Formula, Symmetry, Case, Theory, Remark, Result, measured
Y3Zn9Si2, Immm, -, r²SCAN, -, bulk elastic modulus 88 GPa, -
Pr₆Fe₁₃Au, I4/mcm, -, r²SCAN, -, DOS(EF) 0.84 per eV per atom, -
delafossite copper indium oxide, -, +0.5% [0001] uniaxial strain, PBEsol, -, average volume per atom 13.6 Å^3/atom, unstrained CuInO2 (R-3m): volume 13.60 Å³/atom (diffraction)
NiPtBr6, R-3, -, r²SCAN, not the ground state, lowest optical phonon frequency at Γ (imaginary shown as negative) 61.80 cm-1, -
Tb3Mn2C6, P63/m, -, r²SCAN, -, "total magnetic moment without the 4f contribution 2.91 μB per formula unit; μ₀M (excl. 4f moments) 0.24 T; spin polarization P at EF (%, excl. 4f moments) -1", -
Sc₂AuGa₂, P4/mbm, -, r²SCAN, -, DOS(EF) 0.50 per eV per atom, -
SrPt3As, P4mm, -, r²SCAN, -, modulus of the arsenic nuclear quadrupole coupling e²Qq/h 16.9 MHz; max. NQR freq. (As) 8.43 MHz, -
Zr3InN, P4/mbm, -, r²SCAN, -, reflectivity (450 nm) 49 %; reflectivity (550 nm) 53 %; reflectivity (633 nm) 51 %; reflectivity (650 nm) 51 %, -